| Crystal | Symmetry | Case | experimental value | Theory | Molar heat capacity at constant volume at 298 K (harmonic, r²SCAN) [J/(mol K)] |
|---|---|---|---|---|---|
| cubic Mg6SiO8 | #225 | - | - | r²SCAN, harmonic, at constant volume | 260 |
| CrB-type YGe | Cmcm | - | - | r²SCAN, harmonic, at constant volume | 47.6 |
| tetragonal ScSbO4 | #119 | - | - | r²SCAN, harmonic, at constant volume | 109.2 |
| Ti5Si2N3 | R-3m | element: Si | - | r²SCAN, harmonic, at constant volume | 193 |
| stannite CZTS (Cu2ZnSnS4) | - | - | Cu2ZnSnS4 (I-4): heat capacity 190 J/(mol K) (polycrystal, 295 K, relaxation calorimetry) | r²SCAN, harmonic, at constant volume | 181.6 |
| Mg2Ni4SnSb | P4/mmm | - | - | r²SCAN, harmonic, at constant volume | 187.2 |
| Mg2Pt | I4/mcm | - | - | r²SCAN, harmonic, at constant volume | 69.3 |
| Y4BS3 | Cmmm | - | - | r²SCAN, harmonic, at constant volume | 179.2 |
| Ag6Pb3ZnFe2S12 | I-4 | - | - | r²SCAN, harmonic, at constant volume | 562 |
| rhombohedral magnesium cyanamide (MgCN2) | #166 | - | - | r²SCAN, harmonic, at constant volume | 63.6 |
| Dy2O3 | P-3m1 | - | Dy2O3 (Ia-3): heat capacity 116.3 J/(mol K) (298.15 K, evaluated compilation) | r²SCAN, harmonic, at constant volume | 101.5 |
| chalcopyrite AgAlSe2 | I-42d | - | - | r²SCAN, harmonic, at constant volume | 92.4 |